Q: What does r2SCAN give for BiHB2O5 (P1)?
A: The heat of formation is -1.96 eV/atom.

Task: estimate the r2SCAN result for Na2Mg11Ga6 (R-3m).
Answer: volume per atom 21.5 Å³/atom

Task: estimate the r2SCAN+rVV10 result for Li2ZnSb (F-43m).
Answer: heat of formation -0.23 eV/atom

Task: estimate the r2SCAN, from the optical spectrum result for LiCuAl (Pnma) (wavelength: 633, thickness: 10).
Answer: intraband plasma energy ħω_p 6.62 eV

Q: What does r2SCAN give for LuAgTe2 (I41/amd)?
A: The ε_∞ is 10.74.

Q: What does LDA give for a freestanding sheet of BN (Fmm2) (layer number N = 1)?
A: The hole effective mass (harmonic mean over directions) is 0.617 m0.

Task: estimate the r2SCAN+rVV10 result for CsV2F6 (Imma).
Answer: density ρ 4.10 g/cc, decomposition energy ΔE_d (compound minus competing phases) -38 meV/atom, energy of cohesion 5.06 eV/atom and electronic DOS g(E_F) 0.21 per eV per atom

Task: estimate the r2SCAN result for Sc3RuOs2P3 (Amm2).
Answer: density ρ 8.76 g/cc, decomposition energy ΔE_d (compound minus competing phases) 25 meV/atom, energy of cohesion 6.13 eV/atom and electronic DOS g(E_F) 0.31 per eV per atom

Q: What does r2SCAN give for AlB2-type ScB2 (P6/mmm)?
A: The heat of formation is -0.92 eV/atom.
As measured, ScB2 (P6/mmm) has a formation enthalpy of -307 kJ/mol (298 K, solute-solvent drop calorimetry).

Task: estimate the r2SCAN+rVV10 result for Bi4Re2O13 (P1) (remark: without LO-TO splitting).
Answer: maximum zone-center phonon frequency (no LO-TO splitting) 1042 cm^-1

Task: estimate the PBEsol result for LaCu2 (P6/mmm) (pressure: 2.5 GPa).
Answer: lowest Γ-point phonon frequency excluding acoustic modes (imaginary reported as negative) 124.5 cm^-1

Q: What does r2SCAN+rVV10 give for Ta4PTe4 (Pbam)?
A: The heat of formation is -0.56 eV/atom.